DFT results

Task: estimate the r2SCAN with HSE06 band edges result for a S substitutional on F in lithium hexafluoroantimonate (LiSbF6) (R-3) (under the most favorable growth conditions for the defect) (remark: further charges may be stable).
Answer: formation energy at the VBM for charge state +3 -5.90 eV, formation energy at the VBM for charge state +2 -3.89 eV, formation energy at the VBM for charge state +1 -1.07 eV, formation energy at the VBM for charge state 0 2.37 eV and formation energy at the VBM for charge state -1 8.29 eV

Q: What does r2SCAN give for RhIn3 (P42/mnm)?
A: The ΔVZP/V_static is 0.32 % of volume, the V(300 K) is 22.40 Å³/atom, the density ρ at T = 300 K is 8.29 g/cm³, the B_static is 86 GPa, the modulus of hydrostatic compression at a temperature of 0 K is 84 GPa and the modulus of hydrostatic compression at a temperature of 300 K is 82 GPa.

Task: estimate the r2SCAN result for MoPt (Amm2).
Answer: volume-normalised absorption cross-section of a small spherical particle in water over 400–700 nm 7.1 μm²/μm³ and volume-normalised absorption cross-section of a small spherical particle in water over 700–1350 nm 2.8 μm²/μm³

Task: estimate the r2SCAN+rVV10 result for Zr3Te4S2 (P3m1).
Answer: bulk modulus K 30 GPa

Task: estimate the r2SCAN result for Ti3Mo (Fm-3m).
Answer: largest local moment 1.08 Bohr magnetons, magnetization 0.47 T and magnitude of the spin polarisation of the Fermi-level density of states 18 %

Q: What does HSE06 give for K2MoI2Cl4 (C2/m)?
A: The theoretical bandgap energy is 1.27 eV.

Q: What does r2SCAN give for YbGa (Pm-3m)?
A: The DOS(EF) is 0.82 per eV per atom.

Task: estimate the HSE06 result for a (001)-oriented surface of ScPdSi (scandium palladium silicide) (Pnma) (3.7-Å-thick slab).
Answer: work function φ 3.30 eV

Q: What does r2SCAN+rVV10 give for C13H12AgN3S2 (P-1)?
A: The effective mass of holes at 4° to the b-axis is 2.4 m_e and the effective mass of holes at 12° to the bc-plane normal is 20 m_e.

Task: estimate the HSE06 result for Sc5Pt4Sn (P4/mmm) (+2.4% uniaxial strain along [100]).
Answer: mean density of states in a window of roughly ±0.2 eV centred on EF 0.394 states/eV per atom

Q: What does r2SCAN + SOC give for free holes in Na5ReO6 (sodium rhenium oxide) (C2/m) (remark: The holes are so heavy that they may hop rather than move in bands, which the calculation assumes)?
A: The Seebeck coefficient at 900 K and a carrier concentration of 1e+18 cm⁻³ is 936 uV/K, the Seebeck coefficient at 900 K and a carrier concentration of 1e+19 cm⁻³ is 738 uV/K, the Seebeck coefficient at 900 K and a carrier concentration of 1e+20 cm⁻³ is 539 uV/K and the Seebeck coefficient at 900 K and a carrier concentration of 1e+21 cm⁻³ is 340 uV/K.

Q: What does HSE06 give for BiInSe3 (bismuth indium selenide) (R3m)?
A: The theoretical minimum direct energy gap is 1.27 eV.

Task: estimate the r2SCAN result for Co2ZrAl (Fm-3m).
Answer: PDOS(EF) of cobalt 3d orbitals per eV per atom of Co 0.22, PDOS(EF) of zirconium 4d orbitals per eV per atom of Zr 0.22 and PDOS(EF) of aluminum 3p orbitals per eV per atom of Al 0.19

Task: estimate the r2SCAN+rVV10 result for Rh(O2)F4 (P-1).
Answer: bulk modulus K 22 GPa

Task: estimate the PBEsol result for In3BP4 (Amm2).
Answer: bulk modulus K 75 GPa

Task: estimate the HSE06 result for Hg2BeTe3 (mercury beryllium telluride) (Cc).
Answer: theoretical bandgap energy 1.16 eV

Task: estimate the HSE06 + SOC result for AuInSnSe3 (gold indium tin selenide) (Cmcm).
Answer: thermoelectric power of the undoped crystal at 300 K 108 uV/K, thermoelectric power of the undoped crystal at 600 K 8 uV/K and thermoelectric power of the undoped crystal at 900 K 0 uV/K

Task: estimate the HSE06+D3 result for an atomically thin sheet of MgSnSi2O6 (remark: doubtful).
Answer: ionization potential (IP) 5.22 eV

Q: What does r2SCAN give for Pd4PtCu5 (P4/mmm)?
A: The average atomic basin volume of palladium from Bader analysis is 15.5 Å³, the average atomic basin volume of platinum from Bader analysis is 17.2 Å³ and the average atomic basin volume of copper from Bader analysis is 10.6 Å³.

Task: estimate the r2SCAN+U result for monoclinic cupric oxide (C2/c).
Answer: shear modulus G 29 GPa and modulus of elasticity 79 GPa
Experimentally, it has a shear modulus of 47 GPa (polycrystal, measured elastic data extrapolated to full density) and a Young's modulus of 125 GPa (polycrystal, measured elastic data extrapolated to full density).

Q: What does PET-OMAD-S (machine-learned potential) give for Y2LiSb4 (P-4m2)?
A: The mean atomic volume is 24.7 Å³/atom.

Task: estimate the r2SCAN, for the best-conducting or the mean polarisation result for D022-TiGa3 (remark: above a zero of ε1 at 0.97 eV that is too damped to count).
Answer: Epl of the lowest plasmon mode (best-conducting or average polarization) 15.15 eV

Q: What does HSE06 give for SrTe3O8 (P42/m)?
A: The theoretical minimum direct energy gap is 3.76 eV, the bandgap calculated with spin–orbit coupling (SOC) is 3.68 eV and the theoretical direct band gap with SOC is 3.72 eV.

Q: What does r2SCAN+rVV10 give for C12H8ClNO5S (P-1)?
A: The electric field gradient Vzz at N is -2.30 ×10²¹ V/m², the asymmetry parameter η of the N EFG tensor is 0.09, the unsigned quadrupole coupling constant (QCC) of N is 1.14 MHz, the highest ν_NQR(N) is 0.879 MHz, the electric field gradient Vzz at S is 7.99 ×10²¹ V/m² and the asymmetry parameter η of the S EFG tensor is 0.07.